Calculated properties

Hf2Ti7 (Amm2), uniaxial [100] strain of +2% by SCAN -> density of states within about 0.2 eV of the Fermi energy 0.839 states/eV per atom
RbNa3Mg4F12 (Cmcm) by PBEsol (remark: without LO-TO splitting) -> highest Γ-point phonon frequency 561 cm-1
Ba2NiUO6 (Fm-3m) by r²SCAN (remark: the magnetic order is undecided) -> largest atomic magnetic moment 1.62 μB, magnetisation μ_0M 0.00 T, E(lowest non-FM order) − E(FM) 0.0 meV per magnetic atom
Cu2AsP3 (P-1) by r²SCAN -> magnetization M 0.0 μB/atom
AsP2 (Pa-3) by PBE+D3(BJ) -> density of states within about 0.4 eV of the Fermi energy 0.321 states/eV per atom, energy per atom referenced to the P21/m structure 3.90 meV per atom
PbScO2F (P4/mmm) by HSE06 -> calculated smallest direct band-gap energy E_g,dir 3.15 eV
Rb2Sn2O3 (R-3m), temperature: 300 by self-consistent phonons (a learned potential corrected by r2SCAN, on DFT's structure as the potential relaxed it when warm) -> static frequency of the softest supercell mode at 300 K from SCPH with an r2SCAN-corrected MLIP 36 cm-1, lowest static phonon frequency among unit-cell-doubling modes at 300 K from SCPH using an r²SCAN-corrected interatomic potential 42 cm-1, lowest static optical phonon frequency at Γ (SCPH, r²SCAN-corrected potential, 300 K) 64 cm-1, static ω of the lowest optical phonon at Γ (if polar, T = 300 K, SCPH, r²SCAN-corrected ML potential) 64 cm-1, anharmonicity measure σ at 300 K from SCPH with an r2SCAN-corrected potential 0.28, SCPH volume V at T = 300 K with an interatomic potential corrected to the r2SCAN level 23.91 A^3/atom; vs observed: volume 23.07 Å³/atom (diffraction)
Sr2BN2(N3) (P2/m) by r²SCAN -> cell volume per atom 17 A^3/atom
SrMgCu (Pnma) by r²SCAN -> D_calc 3.79 g/cm³, energy above the lowest-energy combination of other phases 58 meV per atom, atomisation energy per atom 2.51 eV/atom, DOS(E_F) 0.62 per eV per atom
Sr2ScOsO6 (C2/m) by HSE06 -> heat of formation -2.6 eV/atom
Li4Pd3O8 (R-3m) by G0W0 from r2SCAN (with r2SCAN's spin-orbit coupling added) -> calculated lowest direct energy gap at the G0W0 level including spin–orbit interaction 1.87 eV, lowest direct bandgap relative to the fundamental bandgap (one-shot GW with spin-orbit interaction) 0.00 eV
IrTe6Br3 (R-3c), gap: HSE06, wavelength: 589, thickness: 500 by an independent-particle absorption spectrum with spin-orbit coupling (PBE, with HSE06's shift) -> calculated optical absorption edge minus bandgap (with SOC) 0.28 eV, spread in the absorption edge across light polarizations with SOC 0.05 eV, α_SOC(589 nm) 16.54 per μm, maximum theoretical photovoltaic efficiency of a 500 nm thick absorber layer including spin-orbit coupling 23.3 %, n(589 nm) with SOC 4.74, birefringence at 589 nm with SOC 0.669
CeCd3As3 (P63/mmc) by r²SCAN -> cell volume per atom 26 A^3/atom
SrYbNi2P2 (P63/mmc) by r²SCAN -> D_calc 6.67 g/cm³, energy above the lowest-energy combination of other phases 29 meV per atom, atomisation energy per atom 4.38 eV/atom, DOS(E_F) 1.05 per eV per atom
Zr5PtP (Cc) by r²SCAN -> D_calc 7.63 g/cm³, energy above the lowest-energy combination of other phases 107 meV per atom, atomisation energy per atom 6.15 eV/atom, DOS(E_F) 0.79 per eV per atom
InTeBr (P21/c) by r2SCAN+rVV10 -> D_calc 5.14 g/cm³, energy above the lowest-energy combination of other phases -10 meV per atom, atomisation energy per atom 2.90 eV/atom
thallium(I) oxide (R-3m), ultrathin sheet, layer count 2 by SevenNet-l3i5+D3(BJ) (machine-learned potential) -> energy of cleavage 0.4 J/m^2
ScAgO2 (P6_3/mmc) by LDA -> cell volume per atom 13 A^3/atom
IrPtAl2 (P4/mmm) by PBEsol -> heat of formation -0.9 eV/atom
calcium sulfate (I-42m) by HSE06 -> cell volume per atom 13 A^3/atom; vs observed: CaSO4 (Cmcm): volume 12.71 Å³/atom (diffraction)
MnRuP (P4/nmm) by r²SCAN -> magnetization M 0.0 μB/atom
Cs4PbMnS4 (I222) by PBE -> D_calc 4.10 g/cm³, energy above the lowest-energy combination of other phases 14 meV per atom, atomisation energy per atom 3.11 eV/atom
Rb2HgO2 (I4/mmm) by r2SCAN+rVV10 -> D_calc 5.67 g/cm³, energy above the lowest-energy combination of other phases -238 meV per atom, atomisation energy per atom 2.81 eV/atom
Mn2PN3 (Cmc2_1) by r²SCAN -> D_calc 4.61 g/cm³, atomisation energy per atom 4.71 eV/atom